First-principles data

B2 LuMg in Pm-3m
functional: r2SCAN
distance to the convex hull: 0.0 meV/atom
cohesive energy (E_coh): 3.07 eV per atom
DOS at EF: 1.00 per eV per atom
unenhanced Sommerfeld coefficient γ: 4.74 mJ/(mol K²)
density ρ: 6.44 g/cm3

Mg₃Ag₂F₈ in No. 12
functional: r2SCAN
vib. entropy (50 K): 35 J/(mol K)
vib. entropy (100 K): 99 J/(mol K)
vib. entropy (200 K): 225 J/(mol K)
vib. entropy (298 K): 328 J/(mol K)
vib. entropy (600 K): 534 J/(mol K)
vib. entropy (1000 K): 696 J/(mol K)

Ga₃As₂Sb in No. 156
functional: r2SCAN
third-law entropy at 298.15 K: 205.92 J/(mol K)

Rh2TaAl in P4/mmm
functional: r2SCAN
distance to the convex hull: 0.0 meV/atom
cohesive energy (E_coh): 6.47 eV per atom
DOS at EF: 0.46 per eV per atom
unenhanced Sommerfeld coefficient γ: 4.32 mJ/(mol K²)
density ρ: 11.93 g/cm3
formation energy with SOC: -0.861 eV per atom

Zr₂Hf in No. 63
functional: r2SCAN
distance to the convex hull: 42 meV/atom
cohesive energy (E_coh): 5.90 eV per atom
DOS at EF: 0.74 per eV per atom
unenhanced Sommerfeld coefficient γ: 5.19 mJ/(mol K²)
density ρ: 8.64 g/cm3
formation energy with SOC: 0.010 eV per atom

Ag₃Mg in No. 139
functional: r2SCAN
distance to the convex hull: 0.0 meV/atom
cohesive energy (E_coh): 2.71 eV per atom
DOS at EF: 0.27 per eV per atom
unenhanced Sommerfeld coefficient γ: 2.56 mJ/(mol K²)
density ρ: 8.28 g/cm3

ordered Hg₀.₂₅Cd₀.₇₅Te in No. 121
functional: r²SCAN+rVV10
vib. entropy (50 K): 24.0 J/(mol K)
vib. entropy (100 K): 48.2 J/(mol K)
vib. entropy (200 K): 79.4 J/(mol K)
vib. entropy (298 K): 98.6 J/(mol K)
vib. entropy (600 K): 133.0 J/(mol K)
vib. entropy (1000 K): 158.4 J/(mol K)

CuRuY₃ in No. 59
functional: r2SCAN
distance to the convex hull: 78 meV/atom
cohesive energy (E_coh): 4.73 eV per atom
DOS at EF: 0.89 per eV per atom
unenhanced Sommerfeld coefficient γ: 10.45 mJ/(mol K²)
density ρ: 6.05 g/cm3

CdHgTeSe in No. 160, element: Hg
functional: r²SCAN+rVV10, harmonic
r2SCAN ratio of the top to the bottom of the first phonon gap (1 if gapless): 1.1
zero-point vibrational energy (ZPVE) from the r2SCAN meta-GGA: 18.7 meV/atom
DFT (r2SCAN) vibrational entropy at T = 298 K: 198.8 J/(mol K)
Hg phonon band center from r2SCAN: 54 cm⁻¹
⟨F⟩_Hg (r²SCAN): 55 N/m
RMS displacement of Hg along one axis at 0 K (r2SCAN): 0.051 Å

Ni₂GdO₄ in No. 227
functional: r2SCAN
distance to the convex hull: 197 meV/atom
cohesive energy (E_coh): 5.42 eV per atom
DOS at EF: 0.56 per eV per atom
unenhanced Sommerfeld coefficient γ: 9.24 mJ/(mol K²)
density ρ: 6.88 g/cm3

AuCo₄Sc₅ in No. 123
functional: r2SCAN
distance to the convex hull: 4 meV/atom
cohesive energy (E_coh): 4.66 eV per atom
DOS at EF: 0.35 per eV per atom
unenhanced Sommerfeld coefficient γ: 8.3 mJ/(mol K²)
density ρ: 6.69 g/cm3

Sc2Ni2Sn in P4/mbm
functional: r2SCAN
V(300 K): 17.04 Å³/atom
density at 300 K: 6.35 g/cm3
static bulk modulus: 111 GPa
bulk modulus K at T = 0 K: 109 GPa
bulk modulus K at T = 300 K: 106 GPa
isobaric heat capacity at 300 K: 123.0 J/(mol K)
experimental value: volume 17.00 Å³/atom (diffraction)

InYSe₂ in No. 160
functional: r²SCAN+rVV10
constant-volume heat capacity at 50 K: 50.0 J/(mol K)
constant-volume heat capacity at 100 K: 79.6 J/(mol K)
constant-volume heat capacity at 200 K: 93.6 J/(mol K)
constant-volume heat capacity at 298 K: 96.8 J/(mol K)
constant-volume heat capacity at 600 K: 99.2 J/(mol K)
constant-volume heat capacity at 1000 K: 99.6 J/(mol K)

Zr7PS12 in R-3
functional: r2SCAN
distance to the convex hull: 66 meV/atom
cohesive energy (E_coh): 5.64 eV per atom
DOS at EF: 0.28 per eV per atom
unenhanced Sommerfeld coefficient γ: 13.0 mJ/(mol K²)
density ρ: 3.81 g/cm3

Al₃Co₃WTa in No. 25
functional: PBEsol+DMFT
linear specific heat coefficient γ: 23.112 mJ/(mol K²)

Al₂Co₃V in No. 123
functional: PBEsol+DMFT
linear specific heat coefficient γ: 37.446 mJ/(mol K²)

RhCoSc₂ in No. 123
functional: r2SCAN
distance to the convex hull: 3 meV/atom
cohesive energy (E_coh): 5.24 eV per atom
DOS at EF: 0.27 per eV per atom
unenhanced Sommerfeld coefficient γ: 2.52 mJ/(mol K²)
density ρ: 6.48 g/cm3

Sn₂Cu₂YCa in No. 164
functional: r2SCAN
distance to the convex hull: 32 meV/atom
cohesive energy (E_coh): 3.98 eV per atom
DOS at EF: 0.49 per eV per atom
unenhanced Sommerfeld coefficient γ: 6.90 mJ/(mol K²)
density ρ: 6.07 g/cm3
formation energy with SOC: -0.560 eV per atom

YPt2Ga in P63/mmc
functional: r2SCAN
distance to the convex hull: 19 meV/atom
cohesive energy (E_coh): 5.71 eV per atom
DOS at EF: 0.49 per eV per atom
unenhanced Sommerfeld coefficient γ: 4.64 mJ/(mol K²)
density ρ: 12.21 g/cm3
formation energy with SOC: -1.102 eV per atom

δ-Ni₂Al₃, under +4.5% shear between [11̄00] and [112̄0]
functional: PBEsol+DMFT
linear specific heat coefficient γ: 3.425 mJ/(mol K²)

ZrYB₄ in No. 191
functional: PBEsol
third-law entropy at 298.15 K: 79.86 J/(mol K)

Bi2NiSbO8 in Cmmm
functional: r²SCAN+U
distance to the convex hull: 74 meV/atom
DOS at EF: 0.13 per eV per atom
unenhanced Sommerfeld coefficient γ: 3.7 mJ/(mol K²)
density ρ: 7.87 g/cm3
formation energy with SOC: -1.156 eV per atom

marcasite-type RuAs2 in Pnnm
functional: r2SCAN
vib. entropy (50 K): 3.6 J/(mol K)
vib. entropy (100 K): 19.8 J/(mol K)
vib. entropy (200 K): 55.2 J/(mol K)
vib. entropy (298 K): 81.3 J/(mol K)
vib. entropy (600 K): 131.1 J/(mol K)
vib. entropy (1000 K): 168.9 J/(mol K)

Ca3Pd4Si2 in C2/m
functional: r2SCAN
distance to the convex hull: 63 meV/atom
cohesive energy (E_coh): 4.33 eV per atom
DOS at EF: 0.38 per eV per atom
unenhanced Sommerfeld coefficient γ: 8.01 mJ/(mol K²)
density ρ: 5.48 g/cm3